First-principles data

r²SCAN+U+rVV10 shifted to the HSE06 gap gives orthorhombic Ti2I3Cl (space group #31) a calculated E_onset − E_g of 0.14 eV, a photon energy hν at the 10 per micron onset of direct absorption of 4.45 eV, a 589 nm absorption coefficient due to k-conserving transitions of 0.00 per μm and an ideal PCE at 0.5 μm absorber thickness (direct transitions only) of 8.2 %. r2SCAN meta-GGA gives monoclinic RbLi2(IO3)3 (space group #14) an energy above the convex hull of 0.0 meV per atom, a cohesive energy per atom of 3.23 eV per atom, a crystal density of 4.26 g cm⁻³ and an E_form (SOC) of -1.000 eV per atom. r²SCAN+rVV10 gives the (102) surface of CdSiSb2 (space group I-42d) a surface energy of 0.63 J m⁻². vdW-DF gives Cs2NiTe2 (space group C2/m) an electron effective mass m* of 0.81 m₀. r²SCAN+U predicts that triclinic MnIn2VCl6 (space group #2) has a V_zz at the Mn nucleus of 1.06 ×10²¹ V/m², a Mn quadrupolar asymmetry parameter η_Q of 0.07, a magnitude of the Mn quadrupole coupling constant of 8.47 MHz, a highest-frequency Mn NQR line of 2.54 MHz, a V_zz at the In nucleus of -1.71 ×10²¹ V/m² and an In quadrupolar asymmetry parameter η_Q of 0.03. HSE06 hybrid DFT gives monoclinic MnHfSe4 (space group #10) a calculated smallest valence-to-conduction band separation at the same k-point of 0.47 eV. r²SCAN+rVV10 predicts that tetragonal Ba2ScAg3Sb4 (space group #115) has a Sc spin moment magnitude (with SOC) of 0.26 Bohr magnetons and a total spin magnetic moment with spin-orbit coupling of 0.55 μB per formula unit. a hybrid's calculation of manganese's light (HSE06 ΔSCF on r²SCAN+U's structure, scaled to measurement) gives Sr2CaWO6 (space group P21/c) a Mn²⁺ emission energy of 1.93 eV.